DFT results

With GGA-PBEsol, we obtain for Ti2GaC MAX phase (remark: doubtful) a bulk resistivity at room temperature of 13.5 μΩ cm. Calculations on zinc-blende ZnS [F-43m] with r²SCAN yield an average electron effective mass of 0.20 m_0. Experiment gives it an electron mass of 0.34 m_e (zincblende, average mass at zone centre). Calculations on RuPSe [P21/c] with r²SCAN yield a calculated bandgap energy of 0.33 eV. With r²SCAN, we obtain for ScSeF [I4/m] a calculated bandgap energy of 1.97 eV. Calculations on GaB2N2P [I-4m2] with GGA-PBE yield a hole conductivity effective mass (directional harmonic mean) of 0.340 m_0. With r2SCAN+U, we obtain for KNiO2 [P21/c] a ρ_calc of 4.61 g/cc. With HSE, we obtain for ThCrAsO [P4/nmm] a bandgap calculated with the HSE06 hybrid functional of 0.00 eV. With r2SCAN, of the electrons alone, at long wavelengths, we obtain for Zn2Si2O3(PO4)2 [P1] a refractive index (RI) of 1.594 and a refractive index anisotropy (Δn) of 0.027. With GGA-PBEsol, we obtain for wurtzite zinc(II) oxide [P63mc] an elastic stiffness constant C13 of 112.0 GPa, an elastic stiffness constant C33 of 216.3 GPa, an elastic stiffness constant C44 of 35.28 GPa, a Hill-averaged Poisson ratio of 0.377, a vL (polycrystal) of 5.903 km s⁻¹ and a vt (polycrystal) of 2.624 km s⁻¹. As measured, it has a C13 of 105.1 GPa (single crystal, 300 K), a C33 of 211 GPa, a C44 of 42.5 GPa (at room temperature, on a single crystal), a Poisson's ratio of 0.35, a longitudinal speed of sound of 6350 m/s, or 6.35 km/s and a transverse speed of sound of 2.945 km/s (300 K). Calculations on Cs2SbCl6 [I41/amd] with HSE yield a magnetic moment per atom of 0.00 Bohr magnetons per atom. With r²SCAN, we obtain for TbPd2PtSi [P4mm] (remark: 4f moments left out) a magnetic moment per atom of 0.00 Bohr magnetons per atom. With r²SCAN, we obtain for LiScTiO4 [Imma] a formation energy of -3.29 eV per atom. Calculations on Mg4Ni3O5(OH)2F2 [P3m1] with r2SCAN+U yield a largest atomic magnetic moment of 1.68 Bohr magnetons and a net magnetization of 0.00 T. Calculations on anatase (titania) with r²SCAN yield a calculated bandgap energy of 2.53 eV. When TiO2 (I41/amd) is measured, the band gap is 3.2 eV (anatase). Calculations on Ba2MgSb2 [Pnma] with r2SCAN+rVV10 yield a ρ_calc of 4.70 g/cc, an E_compound − E_competing phases of 15 meV/atom and a cohesion energy of 3.52 eV per atom. Calculations on potassium telluride [Fm-3m] with r2SCANh yield a volume per atom of 45.6 A^3/atom. Measurements on it find a volume of 46.50 Å³/atom (diffraction). With r²SCAN, we obtain for Tl2Ba2CaPd2O8 [I4/mmm] a calculated bandgap energy of 0.00 eV. Calculations on HfZr2CN2 [P-3m1] (lattice parameters set to HfNb2CN2 values) with GGA-PBEsol yield a bulk resistivity at room temperature of 9.6 μΩ cm. With MACE-MPA-0 (machine-learned potential), we obtain for KYSn2O6 [Fm-3m] a lowest optical phonon frequency at Γ (imaginary shown as negative) of -285.3 cm⁻¹. Calculations on CaIn2Te [I4/mmm] with GGA-PBEsol yield a formation energy of -0.60 eV per atom. Calculations on a sheet of 2H-WS2 [P63/mmc] (2 layers) with r2SCAN+D3(BJ) yield a cleavage energy Ecl of 0.48 J/m². Calculations on YSI [Pmmn] with r²SCAN yield a high-frequency dielectric constant ε∞ (r2SCAN) of 4.52. Calculations on SbI2Cl [Immm] with optB88-vdW yield a volume per atom of 37.8 A^3/atom. Calculations on Rb2TlLuBr6 [Fm-3m] with r2SCAN+rVV10 yield a calculated bandgap energy of 3.94 eV. Calculations on Co2ReO6 [P42nm] with r2SCAN+U yield a formation energy of -1.49 eV per atom. With PET-MAD-S 1.6 (machine-learned potential), we obtain for YCoGa5 [P4/mmm] (at 6 GPa) a lowest optical phonon frequency at Γ (imaginary shown as negative) of 89.58 cm⁻¹. Calculations on calcium thioaluminate [I-4] with PW91 (remark: doubtful) yield a hole conductivity effective mass (directional harmonic mean) of 1.374 m_0. Calculations on PtTh2N2 [P-3m1] with r²SCAN yield a magnetic moment per atom of 0.00 Bohr magnetons per atom. With r²SCAN, we obtain for Cu2GeSe3 [R3] a ρ_calc of 5.54 g/cc, an E_compound − E_competing phases of 97 meV/atom, a cohesion energy of 3.42 eV per atom and a total density of states (TDOS) at EF of 0.55 per eV per atom. In the lab, Cu2GeSe3 (tetragonal) shows a density of 5.57 g/cm³ (300 K). Calculations on Na2CaTa2O7 [I4/mmm] with HSE yield a formation energy of -2.76 eV per atom. With r2SCAN+U, we obtain for Na3VNF5 [P1] a magnetic moment per atom of 0.00 Bohr magnetons per atom. With r²SCAN, we obtain for La13Ni2Al4 [Immm] a volume per atom of 31.9 A^3/atom.